{"formula": "B2 NiAl", "sg": "Pm-3m", "xc": "PBE+D3", "second-order elastic constant C33 [GPa]": 227, "second-order elastic constant C44 [GPa]": 132, "second-order elastic constant C66 [GPa]": 132, "measured": "C44 116 GPa"}
{"formula": "NiFeS4", "sg": "P21/c", "xc": "DFT-r2SCAN", "conduction-band density-of-states effective mass [m_e]": 1.5, "effective conduction band density of states (300 K) [cm^-3]": 4.5e+19, "energy distance to the next-lowest conduction band with the same spin orientation [eV]": 0.11, "hole eff. mass [m_e]": 1.4, "hole DOS effective mass [m_e]": 1.9, "valence-band effective DOS at 300 K [cm^-3]": 6.8e+19}
{"formula": "La2RhSi", "sg": "P21/m", "xc": "DFT-r2SCAN", "Re εr at 633 nm wavelength": 3.2, "imaginary part of the dielectric constant at a wavelength of 633 nm": 17}
{"formula": "GeS2", "sg": "P42/nmc", "case": "arsenic replacing germanium", "xc": "DFT-HSE06", "(1+/0) CTL above the VBM [eV]": 1.27, "(1+/0) CTL below the CBM [eV]": 1.00, "(0/1-) CTL above the VBM [eV]": 1.40, "(0/1-) CTL below the CBM [eV]": 0.87}
{"formula": "LaPtAsO6", "sg": "P312", "xc": "DFT-HSE06", "atomic volume [Å³ per atom]": 12.9}
{"formula": "ZrTiInN", "sg": "P-3m1", "case": "temperature: 300, mass of: In, mass: 300.0", "xc": "Boltzmann equation in the hybrid HSE06, with In's mass set to 300", "remark": "without scattering by electrons; metallic, and in good metals electrons carry most of the heat; the lattice part leaves out scattering by electrons, so may be too high", "b-axis lattice thermal conductivity κ_lat at 300 K with mass substitution on one element (HSE06, phonon BTE) [W/m·K]": 17.35, "c-axis κL at 300 K (HSE06, phonon BTE, one element's mass modified) [W/m·K]": 8.26}
{"formula": "FeVSbO6", "sg": "P42nm", "xc": "derived from the filling of voids (a learned potential's choice of filling)", "specific capacity Q at full Li insertion [mAh/g]": 158}
{"formula": "LaCu3Zn2", "sg": "P6/mmm", "xc": "DFT-r2SCAN", "per-atom electron population of the occupied Zn(3d) states": 9.9, "occupied Zn 3d band center relative to the Fermi level [eV]": -7.55}
{"formula": "Mg3IrAu2", "sg": "P4/mmm", "xc": "DFT-PBEsol", "second-order elastic constant C33 [GPa]": 123.5, "second-order elastic constant C44 [GPa]": 68.11, "polycrystalline Poisson's ratio ν (Hill average)": 0.317, "isotropic aggregate VP [km s⁻¹]": 3.915, "polycrystalline shear wave velocity [km s⁻¹]": 2.027, "θD^el [K]": 266.3}
{"formula": "LaPt10Bi", "sg": "Pmmm", "xc": "DFT-r2SCAN", "L* (CIELAB colour)": 82, "CIE a*": 1, "CIELAB b*": 2, "C* value in CIELAB color space": 2}
{"formula": "K2SmP2S7", "sg": "C2", "xc": "r2SCAN+rVV10", "remark": "without LO-TO splitting", "ω_max(Γ) [cm^-1]": 634}
{"formula": "SrLaTi2O6", "sg": "Pc", "xc": "DFT-HSE06", "calculated electronic band gap [eV]": 0.83}
{"formula": "2H-MoS2", "sg": "P63/mmc", "case": "O on S's site next to Re on Mo's site", "xc": "DFT-HSE06", "remark": "shallow levels aren't counted", "highest thermodynamically stable charge state [e]": 1, "lowest stable charge state [e]": 0}
{"formula": "C11H16N4O5", "sg": "P21", "xc": "r2SCAN + spin-orbit coupling", "spin splitting ΔEVB [meV]": 0.00, "SOC-induced conduction-band spin splitting [meV]": 0.00}
{"formula": "La3UO6Cl3", "sg": "P63/m", "xc": "DFT-r2SCAN", "largest phonon frequency in the Brillouin zone [cm^-1]": 704, "average phonon wavenumber [cm^-1]": 253, "TD derived from the average phonon frequency [K]": 485, "max. phononic bandgap width [cm^-1]": 95, "zero-point energy (ZPE) [meV/atom]": 47.0, "mass-specific isochoric heat capacity at 298 K [J/(g K)]": 0.325}
{"formula": "Cs2VCl4F2", "sg": "C2/m", "xc": "r2SCAN+U+rVV10", "calculated electronic band gap [eV]": 1.65}
{"formula": "BaGeTeO6", "sg": "P312", "case": "chromium replacing tellurium, in the growth that favours it most", "xc": "r2SCAN with HSE06 band edges", "ΔHf (EF = E_VBM + Eg/2) [eV]": 2.59}
{"formula": "K2Pt(H2O2)(CN)4", "sg": "C2/c", "xc": "DFT-r2SCAN", "B/G": 2.36, "longitudinal elastic wave velocity (vl) [km s⁻¹]": 3.20, "transverse acoustic velocity [km s⁻¹]": 1.66, "vm [km s⁻¹]": 1.86, "θD [K]": 221, "lower limit of lattice thermal conductivity [W/m·K]": 0.58}
{"formula": "TaMoSi2C4", "sg": "P3m1", "xc": "MACE-MPA-0 (machine-learned potential)", "atomic volume [Å³ per atom]": 12.1}
{"formula": "HfZrO4", "sg": "P-1", "case": "nitrogen replacing oxygen, site 2i at 0.43 0.17 0.34", "xc": "DFT-HSE06", "remark": "further charges may be stable", "ZPL energy for electron capture by the 0 charge state [eV]": 3.36, "lattice relaxation energy for electron capture by the 0 charge state [eV]": 1.18, "mean phonon energy ħω for electron capture at q = 0 [meV]": 53, "Huang–Rhys factor S (lower bound, electron capture, q = 0)": 22.2, "classical CC-diagram barrier to nonradiative electron trapping by a defect of charge 0 [eV]": 1.00, "luminescence band maximum for radiative capture of an electron by the defect with charge 0 [eV]": 2.18}
{"formula": "NaTlSe2", "sg": "P-6m2", "xc": "DFT (LDA)", "ΔHf [eV/atom]": -0.51}
{"formula": "Ag18CuN6Se5O18", "sg": "P3", "xc": "DFT-r2SCAN", "remark": "the magnetic order is undecided", "largest local moment [Bohr magnetons]": 0.86, "μ0M [T]": 0.08, "ferromagnetic stabilization energy relative to the lowest competing magnetic order [meV per magnetic atom]": 2}
{"formula": "Na2MoF5", "sg": "P4/mmm", "xc": "DFT-PBEsol", "remark": "not the ground state", "lowest optical-branch frequency at the BZ center (negative for an imaginary mode) [cm^-1]": -127.0}
{"formula": "Sr3PtP4", "sg": "Immm", "xc": "DFT-r2SCAN", "Re εr at 633 nm wavelength": 9.0, "imaginary part of the dielectric constant at a wavelength of 633 nm": 15}
{"formula": "SiO2", "sg": "Fddd", "xc": "a learned potential, harmonic, on a structure that the potential relaxed and DFT didn't", "frequency of the softest zone-centre optic mode with a machine-learning interatomic potential (negative when imaginary) [cm^-1]": -70, "maximum phonon frequency at Γ from a machine-learned interatomic potential (no NAC) [cm^-1]": 1311, "lowest phonon frequency at cell-doubling wavevectors from a machine-learning potential (negative if imaginary) [cm^-1]": -65, "wavenumber of the largest imaginary mode from a machine-learned force field (written as negative, 0 if absent) [cm^-1]": -70, "highest phonon wavenumber calculated with a machine-learning force field [cm^-1]": 1324, "measured": "SiO2 (P42/mnm): highest zone-centre phonon 966.2 cm⁻¹ (Raman)"}
{"formula": "Ge17Sb35Se48 glass", "xc": "r2SCAN+rVV10", "remark": "a learned potential made the glass", "mean Born charge of Ge [e]": 2.13, "mean Born charge of Sb [e]": 1.77, "mean Born charge of Se [e]": -2.07}
{"formula": "CsPrMgCd2S5", "sg": "P3m1", "xc": "DFT-r2SCAN", "mass per unit volume [g/cm³]": 4.15, "energy above the convex hull of competing phases [meV/atom]": 39}
{"formula": "Ca3Cu3(AsO4)4", "sg": "P21/c", "xc": "DFT-r2SCAN", "elastic modulus c46 [GPa]": -2.3}
{"formula": "Ba3V2O8", "sg": "R-3m", "xc": "r2SCAN+rVV10, harmonic", "softest cell-doubling zone-boundary phonon in r2SCAN (imaginary frequencies given as negative) [cm^-1]": 32, "frequency of the top phonon branch at Γ at the r2SCAN level, ignoring LO-TO splitting [cm^-1]": 875, "r2SCAN wavenumber of the lowest Γ-point optical phonon (negative when imaginary) [cm^-1]": 44, "avg. phonon freq. (DFT, r2SCAN) [cm^-1]": 335, "zero-point energy (r2SCAN) [meV/atom]": 62.3, "high-to-low edge ratio of the lowest-lying vibrational band gap at the r2SCAN level (1 if no gap opens)": 1.34}
{"formula": "delafossite CuGaO2", "sg": "R-3m", "case": "Ga 2p3/2 XPS peak", "xc": "DFT-HSE06", "BE relative to the VBM [eV]": 1113.62}
{"formula": "Li2Tl2NpSe4", "sg": "C2/m", "xc": "r2SCAN+rVV10 shifted to the HSE06 gap", "calculated blueshift of the absorption onset from the bandgap [eV]": 0.62, "lowest photon energy with direct absorption coefficient α_dir ≥ 10 μm⁻¹ [eV]": 2.55, "absorption coefficient at 589 nm from direct transitions [per μm]": 0.00, "ideal solar cell efficiency η (thickness L = 0.5 μm, direct absorption) [%]": 12.5}
{"formula": "Rb3U2NpO9", "sg": "P-3m1", "xc": "r2SCAN+U", "calculated Eg (direct) [eV]": 1.61, "calculated band gap in the presence of spin-orbit coupling [eV]": 1.22}